Computed values

## Ti<sub>3</sub>Ir<sub>2</sub>Ga<sub>3</sub> (space group P-62m)
r2SCAN meta-GGA results
ΔE<sub>hull</sub>: 61 meV/atom
atomization energy per atom: 5.32 eV/atom
DOS at E<sub>F</sub>: 0.27 per eV per atom
unrenormalised electronic heat capacity coefficient: 5.04 mJ/(mol K²)
ρ: 9.73 g/cm³
heat of formation with spin-orbit effects included: -0.717 eV/atom

## Ti4Ta3Nb4 (space group C2/m)
r2SCAN meta-GGA results
ΔE<sub>hull</sub>: 43 meV/atom
atomization energy per atom: 6.17 eV/atom
DOS at E<sub>F</sub>: 1.38 per eV per atom
unrenormalised electronic heat capacity coefficient: 35.8 mJ/(mol K²)
ρ: 9.41 g/cm³
heat of formation with spin-orbit effects included: 0.036 eV/atom

## SiGeO4 (space group C2221)
PET-OMAD-S (machine-learned potential) results
mean linear thermal expansivity at 300 K: 13.92 ppm/°C
average Grüneisen parameter at 300 K: 0.362
C<sub>p</sub>(300 K): 99.42 J/(mol K)
298.15 K entropy: 106.62 J/(mol K)

## Ca2MgAg5 (space group I4/mmm)
r2SCAN meta-GGA results
ΔE<sub>hull</sub>: 79 meV/atom
atomization energy per atom: 2.71 eV/atom
DOS at E<sub>F</sub>: 0.34 per eV per atom
unrenormalised electronic heat capacity coefficient: 6.40 mJ/(mol K²)
ρ: 6.31 g/cm³

## V<sub>3</sub>B<sub>2</sub> (space group P4/mbm)
r2SCAN meta-GGA results
ΔE<sub>hull</sub>: 0.0 meV/atom
atomization energy per atom: 6.08 eV/atom
DOS at E<sub>F</sub>: 0.31 per eV per atom
unrenormalised electronic heat capacity coefficient: 3.65 mJ/(mol K²)
ρ: 5.93 g/cm³
measured: density 5.83 g/cm³ (X-ray)

## Zr<sub>5</sub>C<sub>4</sub>O (space group R-3m)
r2SCAN, harmonic results
DFT (r2SCAN) vibrational entropy at T = 298 K: 191 J/(mol K)
highest optical phonon frequency at the Gamma point calculated with r2SCAN without LO/TO splitting: 641 1/cm
max. imag. phonon freq. (r2SCAN, listed as negative, 0 if none): 0 1/cm
lowest Γ-point optical phonon frequency (r2SCAN, negative if imaginary): 87 1/cm
⟨ω<sub>ph</sub>⟩ (r2SCAN): 341 1/cm
zero-point energy E<sub>ZP</sub> from r2SCAN phonons: 63.4 meV/atom

## TaRh2Ga (space group P4/mmm)
PBEsol+DMFT results
Sommerfeld coefficient γ: 4.452 mJ/(mol K²)

## ZnTiF<sub>6</sub>·6H<sub>2</sub>O (space group R-3)
r2SCAN+rVV10 results
constant-volume heat capacity at 50 K: 78 J/(mol K)
constant-volume heat capacity at 100 K: 172 J/(mol K)
constant-volume heat capacity at 200 K: 304 J/(mol K)
constant-volume heat capacity at 298 K: 382 J/(mol K)
constant-volume heat capacity at 600 K: 478 J/(mol K)
constant-volume heat capacity at 1000 K: 533 J/(mol K)

## Y<sub>2</sub>Pd<sub>5</sub>Pt (space group Pbam)
r2SCAN meta-GGA results
ΔE<sub>hull</sub>: 2 meV/atom
atomization energy per atom: 5.22 eV/atom
DOS at E<sub>F</sub>: 0.47 per eV per atom
unrenormalised electronic heat capacity coefficient: 8.88 mJ/(mol K²)
ρ: 10.93 g/cm³
heat of formation with spin-orbit effects included: -0.902 eV/atom

## a-Ni<sub>3</sub>B<sub>2</sub>
r2SCAN meta-GGA results
remark: a learned potential made the glass
vibrational entropy at 300 K: 2.56 k_B per atom
zero-point energy per atom: 60.6 meV/atom

## Mg3HgTe4 (space group P-43m)
r2SCAN+rVV10, harmonic, at constant volume results
C<sub>V</sub>(298 K) from r2SCAN harmonic phonons: 189.6 J/(mol K)

## CoNiP (space group P4/nmm), (100) in-plane biaxial strain of +3%, no out-of-plane cell relaxation
PBEsol+DMFT results
Sommerfeld coefficient γ: 1.746 mJ/(mol K²)

## baddeleyite-type hafnium(IV) oxide (HfO2), under an applied pressure of 2 GPa
DFT (PBEsol) results
lowest q = 0 optical phonon frequency ν<sub>opt</sub> (minus sign if imaginary): 127.8 1/cm
mean linear thermal expansivity at 300 K: 5.264 ppm/°C
average Grüneisen parameter at 300 K: 1.030
C<sub>p</sub>(300 K): 56.34 J/(mol K)
298.15 K entropy: 54.30 J/(mol K)
measured: HfO2 (P21/c) at ambient pressure: heat capacity 60.3 J/(mol K) (298.15 K, evaluated compilation); HfO2 (monoclinic, P21/c) at ambient pressure: linear thermal expansion coefficient 6.5 10⁻⁶/K (273 to 673 K), standard entropy 14.18 cal/(mol K) (298 K)

## (11-20)-oriented CoCu<sub>2</sub>Al<sub>3</sub> surface (space group P3m1), 4.1 Å slab
PBEsol+DMFT results
Sommerfeld coefficient γ: 32.346 mJ/(mol K²)

## CaCu9In2 (space group R-3m)
r2SCAN meta-GGA results
ΔE<sub>hull</sub>: 51 meV/atom
atomization energy per atom: 3.59 eV/atom
DOS at E<sub>F</sub>: 0.30 per eV per atom
unrenormalised electronic heat capacity coefficient: 8.5 mJ/(mol K²)
ρ: 7.99 g/cm³

## Ca<sub>2</sub>Ru<sub>3</sub>B<sub>5</sub> (space group C2)
r2SCAN meta-GGA results
ΔE<sub>hull</sub>: 0.0 meV/atom
atomization energy per atom: 5.87 eV/atom
DOS at E<sub>F</sub>: 0.24 per eV per atom
unrenormalised electronic heat capacity coefficient: 5.6 mJ/(mol K²)
ρ: 5.27 g/cm³